Simulation summary

Crystal, Space group, Case, Theory, Remark, Volume [Å³/atom], measured
rhombohedral zirconium nitride fluoride, "R-3m, rhombohedral", -, r2SCAN+rVV10, -, 13.0, -
rhombohedral Be2Mg3Se2Te3, "R3m, rhombohedral", -, GGA-PBEsol, -, 26.0, -
hexagonal FrMnBr3, "P6_3/mmc, hexagonal", -, HSE, not the ground state, 35.5, -
triclinic W4Nb, "P-1, triclinic", -, r²SCAN, -, 16.2, -
tetragonal ZrNi2Si2, "I4/mmm, tetragonal", -, WC, -, 13.5, volume = 13.61 Å³/atom (diffraction)
Li3N, Cmcm, -, r²SCAN, -, 8.4, Li3N (P6/mmm): volume = 11.36 Å³/atom (diffraction)
trigonal ordered Cd0.5Zn0.5Te, "P3m1, trigonal", -, PET-OMAD-S+D3(BJ) (machine-learned potential), -, 29.9, -
orthorhombic CaLa31O32Se8S16, "Pmm2, orthorhombic", -, r²SCAN, -, 20.5, -
monoclinic Y2ThRu2, "C2/c, monoclinic", -, r²SCAN, -, 23.6, -
tetragonal Cs2RuClBr5, "I4mm, tetragonal", -, HSE, -, 36.0, -
orthorhombic Ag2SnSe2Te, "Cmc2_1, orthorhombic", -, r²SCAN, -, 29.8, -
K2SnTeSe2, P-1, -, r2SCAN+rVV10, -, 34.4, -
trigonal Ti3Nb3Al2C4, "P-3m1, trigonal", -, r²SCAN, -, 13.1, -
orthorhombic InAl2NP2, "Imm2, orthorhombic", biaxially strained by +3% in the (001) plane, r²SCAN, -, 18.7, -
cubic HfFeCoIn, "F-43m, cubic", -, GGA-PBEsol, -, 14.4, -
TiCu2, P4/nmm, -, PET-MAD-S 1.6 (machine-learned potential), -, 13.3, -